Calculated properties

* NaSrPb3B3N6 (space group R-3m): PBEsol volume 15.2 Å3/atom
* Ba2Sr2As2O (space group #139): PBEsol volume 28.7 Å3/atom
* Sr2Zn3Al (space group #8): r2SCAN volume 24.1 Å3/atom
* Nb2AgTe4 (space group #156): vdW-DF3-opt2 volume 25.9 Å3/atom
* EuPdSi (space group #198): r2SCAN volume 22.1 Å3/atom
* BaMoCl6 (space group #148): PBEsol volume 27.6 Å3/atom
* ScHfGe4 (space group Pm): HSE06 volume 18.0 Å3/atom
* Sb4SeS (space group #2): rVV10 volume 32.6 Å3/atom
* Nb4W2PtCu (space group #166): PBEsol volume 16.1 Å3/atom
* PdSnSe2 (space group R-3m): HSE06 volume 21.0 Å3/atom
* tetragonal yttrium disilicide, -1.5% biaxial strain in the (110) plane: HSE06 volume 18.7 Å3/atom [lab value: unstrained YSi2 (P6/mmm): volume 17.71 Å³/atom (diffraction)]
* PdBr (space group #166): r²SCAN+rVV10 volume 21.9 Å3/atom
* AgMn4O8 (space group #87): r2SCAN volume 10.3 Å3/atom
* LaIrPF (space group P4/nmm): r2SCAN volume 17.0 Å3/atom
* GeCO2Cl (space group #12): PBEsol volume 17.2 Å3/atom
* Pu2Ir5B4 (space group #69): r2SCAN volume 14.0 Å3/atom